Calculated properties

tetragonal Zr₂Ni (I4/mcm, no. 140), at 3 GPa
functional: r2SCAN meta-GGA
volume: 17.9 Å3/atom
measured: Zr2Ni (I4/mcm) at ambient pressure: volume 18.32 Å³/atom (diffraction)